revTPSS predicts that rhombohedral BiFeO3 (R3c) has a bulk modulus of 118 GPa. Experimentally, BiFeO3 (R3c) has a bulk modulus of 100 GPa (powder, synchrotron XRD in a diamond anvil cell at room temperature).
DFT (LDA) gives orthorhombic RbNa2H3 (Immm) a bulk modulus of 21 GPa.
DFT (r2SCAN) gives triclinic K2CdCr2O8·2H2O (P-1) a bulk modulus of 37 GPa.
DFT (r2SCAN) predicts that orthorhombic TiVMo (Imma) has a bulk modulus of 183 GPa.
DFT (r2SCAN) gives orthorhombic Cs2Al2As2O7 (Imm2) a bulk modulus of 52 GPa.
r2SCAN+U predicts that calcium ferrite (CaFe2O4) has a bulk modulus of 179 GPa. In the lab, it shows a bulk modulus of 159 GPa (single crystal, single-crystal X-ray diffraction under pressure).
MACE-MPA-0 (machine-learned potential) predicts that rhombohedral Ti4Rh (R-3m) has a bulk modulus of 151 GPa.
DFT (r2SCAN) gives cubic CuMg3O4 (Pm-3m) a bulk modulus of 175 GPa.
DFT (r2SCAN) predicts that tetragonal MnCu8 (I4/mmm) has a bulk modulus of 151 GPa.
DFT (r2SCAN) gives orthorhombic ordered Mg0.5Hg0.5Se (Pmn21) a bulk modulus of 49 GPa.
DFT (r2SCAN) gives orthorhombic HfTi2N2 (Immm) a bulk modulus of 213 GPa.
r2SCAN+rVV10 gives triclinic IrSi2O6 (P-1) a bulk modulus of 79 GPa.